Simulation summary

compound	space group	system	functional	remark	result	experiment
Cs2NaAsO4	P2_1/m, no. 11	-	r²SCAN	-	electron effective mass m$_{e}$* at 26° from a 0.40 mₑ; electron effective mass m$_{e}$* along the b direction 0.43 mₑ; electron effective mass at 9° from [101] 0.44 mₑ	-
CaY$_{2}$MoO$_{6}$	P1	-	r2SCAN+U	-	heat of formation -3.2 eV atom⁻¹	-
Ca$_{2}$PdPt$_{4}$Sn$_{3}$	P$\bar{4}$m2	-	r²SCAN	-	real relative permittivity (n² − k²) at 633 nm -6.6; Im(ε) at 633 nm 15	-
YSc$_{2}$AlS$_{6}$	R3	-	r²SCAN	-	one-dimensional rms displacement of Y atoms at 298 K 0.089 Å; one-dimensional rms displacement of Sc atoms at 298 K 0.088 Å; one-dimensional rms displacement of Al atoms at 298 K 0.094 Å; one-dimensional rms displacement of S atoms at 298 K 0.091 Å	-
GdAu$_{2}$Si$_{2}$(103) surface	I4/mmm	Au termination above Si	r²SCAN	-	γ$_{surf}$ 0.9 J/m²	-
Ag2SiSe3	Cc	-	r2SCAN+rVV10	-	convex hull distance ΔE$_{hull}$ 10 meV atom⁻¹; cohesion energy 3.53 eV atom⁻¹; mass density 5.77 g/cm^3	-
Mg2SnS4	Pnma	Sn vacancy, in the growth that favours it most	r2SCAN with HSE06 band edges	further charges may be stable	formation energy with the Fermi level at midgap 2.58 eV	-
B2 IrAl	-	ε_[001] = -0.75%, uniaxial	PET-OMAD-S (machine-learned potential)	-	strain energy E$_{s}$ 0.588 meV atom⁻¹; σ (uniaxial, tension positive) -1.911 GPa	-
TaW on amorphous Al2O3	-	-	r²SCAN	a learned potential made the glass	work function of the separated electrode 4.10 eV; work of adhesion W$_{ad}$ for rigid separation 2.91 J/m²	-
HgZnSeTe	P1	P1 order with 58% unlike pairs	AM05	doubtful: it includes the strain energy of another functional's geometry	heat of formation -0.3 eV atom⁻¹	-
Ta$_{6}$NbRh	Amm2	-	r²SCAN	-	ω$_{p}$ 6.36 eV; square root of the mean-square Fermi velocity 6.18 ×10⁵ m/s; interconnect figure of merit ρλ 8.10 ×10⁻¹⁶ Ω m²; min. plasma freq. 6.28 eV; maximum Drude plasma frequency 6.43 eV; ρ × λ (best axis) 8.00 ×10⁻¹⁶ Ω m²	-
NbVS$_{3}$	P2$_{1}$/m	-	r2SCAN+rVV10	-	heat of formation -1.3 eV atom⁻¹	-
In5Ga2P5As2	Cm	Ge substituting for Ga (next to 4 P), 1 in 6	HSE06	doubtful: it includes the strain energy of another functional's geometry	ΔE$_{sub}$ 1.7 eV	-
Dy$_{4}$Co$_{3}$Ga$_{16}$	P4/mmm	-	r²SCAN	-	spectral reflectance R(λ) at 450 nm 57 %; spectral reflectance R(λ) at 550 nm 57 %; spectral reflectance R(λ) at 633 nm 58 %; spectral reflectance R(λ) at 650 nm 58 %	-
rock-salt lead(II) telluride	-	-	HSE06+SOC	-	Seebeck coefficient at zero doping and 300 K with 1/τ(E) ∝ DOS(E) -132 uV/K; Seebeck coefficient at zero doping and 600 K with 1/τ(E) ∝ DOS(E) -133 uV/K; Seebeck coefficient at zero doping and 900 K with 1/τ(E) ∝ DOS(E) -113 uV/K	-
C$_{12}$H$_{14}$N$_{4}$O$_{6}$Zn	P$\bar{1}$	-	r2SCAN+rVV10	-	mean atomic volume 9 Å³/atom	volume = 9.92 Å³/atom (293 K, diffraction)